Calculated properties

r²SCAN gives Sr3Ag5In6 (Pmmn) a ΔEf of -0.37 eV per atom.
r2SCAN0 predicts that Ca9Hg11O20 (P-1) has a ΔEf of -1.66 eV per atom.
HSE06+D3(BJ) predicts that SnRe2S5Te (P3m1) (remark: doubtful: it includes the strain energy of another functional's geometry) has a ΔEf of -0.20 eV per atom.
GGA-PBEsol gives Al5N2AsSb2 (Imm2) a ΔEf of -0.46 eV per atom.
r²SCAN predicts that LaInAl3 (Imma) has a ΔEf of -0.40 eV per atom.
r²SCAN predicts that Mg2Ni5Si4 (Fmmm) has a ΔEf of -0.39 eV per atom.
r²SCAN predicts that Ti3MoIr2 (Cmmm) has a ΔEf of -0.81 eV per atom.
r²SCAN predicts that Gd3Tl5 (Cmcm) has a ΔEf of -0.40 eV per atom.
HSE06 gives CsCdGaF6 (Pnma) a ΔEf of -2.73 eV per atom.
HSE06 gives SrNi2Ge (R-3m) (remark: doubtful: it includes the strain energy of another functional's geometry) a ΔEf of -0.43 eV per atom.
r²SCAN predicts that La2CoGa10 (I4/mmm) has a ΔEf of -0.50 eV per atom.
vdW-DF3-opt2 gives Zr8In4Zn3Ga (I4/mmm) (remark: doubtful: it includes the strain energy of another functional's geometry) a ΔEf of -0.36 eV per atom.
r²SCAN predicts that Hf2PbC MAX phase has a ΔEf of -0.72 eV per atom.
rev-vdW-DF2 predicts that AsTeBr (P6_3mc) has a ΔEf of -0.36 eV per atom.
HSE06 predicts that SrCaAuAg (Amm2) (remark: doubtful: it includes the strain energy of another functional's geometry) has a ΔEf of -0.50 eV per atom.
r²SCAN predicts that Be3CdPo4 (I-42m) has a ΔEf of -0.16 eV per atom.
r²SCAN gives RbRhAs2O7 (P-1) a ΔEf of -1.38 eV per atom.
r²SCAN gives Mn5Rh6As (Immm) a ΔEf of -0.49 eV per atom.
r²SCAN gives MgMnFe2C (P4/mmm) a ΔEf of 0.07 eV per atom.
r²SCAN predicts that W3Se4 (P6_3/m) has a ΔEf of -0.13 eV per atom.
OFR2 gives AgAlTe2 (Amm2) (remark: doubtful: it includes the strain energy of another functional's geometry) a ΔEf of -0.27 eV per atom.
r²SCAN predicts that MgTi2O5 (Cmcm) has a ΔEf of -3.17 eV per atom. Experimentally, it has a formation enthalpy of -2508 kJ/mol (powder, 298 K, quoted from thermochemical tables).
r²SCAN gives TaFeRhPt (Pmmm) a ΔEf of -0.53 eV per atom.
r²SCAN predicts that Ag2TeS3 (C2/c) has a ΔEf of -0.03 eV per atom.